Ta5Nb4Au2 [#2]; r²SCAN; Ta 5d orbital occupancy per atom: 4.0; occupied Ta 5d band centre relative to E_F: -1.94 eV; Nb 4d orbital occupancy per atom: 4.3; occupied Nb 4d band centre relative to E_F: -1.88 eV; Au 5d orbital occupancy per atom: 9.5; occupied Au 5d band centre relative to E_F: -5.35 eV
ScCu2Zn9 [#191]; r²SCAN; Bader volume averaged over Sc sites: 12.2 Å^3; Bader volume averaged over Cu sites: 13.4 Å^3; Bader volume averaged over Zn sites: 14.8 Å^3
HgBiAs [Cmcm]; r2SCAN+rVV10; Hg 5d orbital occupancy per atom: 9.9; occupied Hg 5d band centre relative to E_F: -7.27 eV; Bi 6s orbital occupancy per atom: 1.9; occupied Bi 6s band centre relative to E_F: -11.04 eV; Bi 6p orbital occupancy per atom: 2.9; occupied Bi 6p band centre relative to E_F: -3.50 eV
ThRe4Si2 [#58]; r²SCAN; density of states at the Fermi energy: 0.38 per eV per atom
P6_3/mmc Ti(10-10)/C2/m AlNbO4(20-1) stack; r2SCAN+rVV10; smallest cross-interface atomic separation: 1.99 Å; interface dipole potential: 1.87 eV
SrNiSn [#12]; HSE06; theoretical energy band gap: 0.0 eV
Li4CuAuSb2 [#115]; r²SCAN; ΔH_f: -0.5 eV per atom
InCuFe2S4 [I-42m], on the lattice of InCuFe2Se4; PBEsol; average distance from each atom to its closest neighbor: 2.406 Å; average distance from the S site to its 4 nearest neighbors: 2.439 Å
sphene (CaTiSiO5) [#15], Ti vacancy defect (VTi), in the growth that favours it most; r2SCAN with HSE06 band edges; formation energy at the VBM for charge state +4: 0.43 eV; formation energy at the VBM for charge state +3: 1.52 eV; formation energy at the VBM for charge state +2: 2.97 eV; formation energy at the VBM for charge state +1: 4.42 eV; formation energy at the VBM for charge state 0: 6.41 eV; formation energy at the VBM for charge state -1: 8.42 eV
Ag2HgCd2 [#139]; r2SCAN+rVV10; ΔH_f: 0.0 eV per atom
CuAu2ZnGa [#11]; r²SCAN; minimum Cu–Zn interatomic distance: 2.58 Å; minimum Au–Ga interatomic distance: 2.67 Å; minimum Cu–Au interatomic distance: 2.67 Å
YRu3Ga2 [P6/mmm]; r²SCAN; minimum Ru–Ga interatomic distance: 2.54 Å; minimum Y–Ga interatomic distance: 3.12 Å
BaCd2(AsO4)2 [#148]; r²SCAN; V/N: 14 Å^3/atom
anatase TiO2, H(i) migration, q=+1; r²SCAN; migration energy for two-dimensional diffusion in the (0 0 1) plane: 0.50 eV; upper-bound estimate of the three-dimensional migration energy barrier: 1.10 eV
MgRh2Zn3Si2 [P3m1]; HSE06 (remark: doubtful: it includes the strain energy of another functional's geometry); ΔH_f: -0.6 eV per atom
Mg5Tl2 [#72]; r²SCAN; unscreened plasma frequency: 5.11 eV; square root of the mean-square Fermi velocity: 8.28 ×10⁵ m/s; resistivity–mean free path product (ρλ): 16.6 ×10⁻¹⁶ Ω m²; minimum plasma frequency: 4.84 eV; ħω_p (max): 5.41 eV; ρ_0λ along the best axis: 15.4 ×10⁻¹⁶ Ω m²
sapphire (Al2O3), substitutional N on the O site neighboring substitutional N on the O site (NO–NO); HSE06 (remark: N_O–N_O(+4) may not be converged; the host may rearrange around N_O–N_O(+4); N_O(+4) may not be converged); binding energy for Fermi energy at the valence band edge (positive if bound): -0.04 eV
Mo5NbRh2 [#115]; PBEsol; frequency of the lowest Γ-point optical mode (negative values denote imaginary frequencies): 83.90 cm⁻¹
Zr4SnC2Bi [P-6m2]; r²SCAN; magnitude of e²qQ/h at the Bi site: 548 MHz; highest Bi NQR frequency: 91.3 MHz
amorphous Si51B34Ge15 oxide; r2SCAN+rVV10 (remark: a learned potential made the glass; the cells have voids); ε_∞: 2.18; static dielectric constant: 3.80
Rb2MnBr6 [#225]; r2SCAN+U+rVV10; ΔE_hull: 25 meV per atom; D_calc: 4.29 g/cc
chalcopyrite CuGaTe2 [#122]; HSE06; theoretical direct band gap: 1.39 eV; theoretical SOC-corrected band gap: 1.14 eV; vs measured: band gap = 1.2 eV, band gap = 1.23 eV (chalcopyrite)
Na2SrCaSb2 [#115], 2 + 2 superlattice; r²SCAN; ΔH_f: -1.0 eV per atom
Ag2Zn3Al3 [C2/m]; r²SCAN; avg. Bader charge (Ag): -0.77 e; avg. Bader charge (Zn): -0.14 e; avg. Bader charge (Al): 0.66 e
Co(0001) coating on Sr-terminated SrHfO3(101) (orthorhombic perovskite type); r2SCAN+rVV10 (remark: this method failed a lab check: a work of adhesion's change between two substrates); work of interfacial separation per unit area: 1.54 J/m²; work of adhesion (limited to the metal's work of cohesion): 1.54 J/m²; contact angle: 113 °
C6Cl8O4 [#2]; rVV10 (remark: without LO-TO splitting); maximum zone-center phonon frequency (no LO-TO splitting): 1720 cm⁻¹
CuP2Se [#61], substitutional S on the Se site (SSe), in the growth that favours it most; r2SCAN+rVV10 with HSE06 band edges; formation energy at the VBM for charge state 0: 0.21 eV
La2Cu4Ga3Ge [P-4m2]; r²SCAN; Ge 4p orbital occupancy per atom: 3.0; occupied Ge 4p band centre relative to E_F: -3.13 eV
Li3ScPu2Te6 [#12]; r2SCAN+rVV10 shifted to the HSE06 gap; refractive index approximately perpendicular to (001) at a wavelength of 589 nm: 2.98; n(589 nm) at 10° from the a axis: 3.21; refractive index along the b axis at 589 nm: 3.38
Ti3Ni2In3 [#189]; r²SCAN; Ti 3d projected DOS at the Fermi level (states/eV per Ti atom): 1.03; Ni 3d projected DOS at the Fermi level (states/eV per Ni atom): 0.60; In 5s projected DOS at the Fermi level (states/eV per In atom): 0.022; In 5p projected DOS at the Fermi level (states/eV per In atom): 0.17
I-43d Sc4C3(110)/F-43m BeSe(110) stack; r2SCAN+rVV10; smallest cross-interface atomic separation: 1.84 Å
Ca4CrN4 [Pnma]; r2SCAN shifted to the HSE06 gap; RI (long-wavelength limit): 2.36; electronic contribution to the dielectric constant: 5.57; optical constant n at 589 nm: 2.57; optical birefringence (λ → ∞): 0.024; birefringence (λ = 589 nm): 0.118; direct absorption onset at α = 1 μm⁻¹: 2.60 eV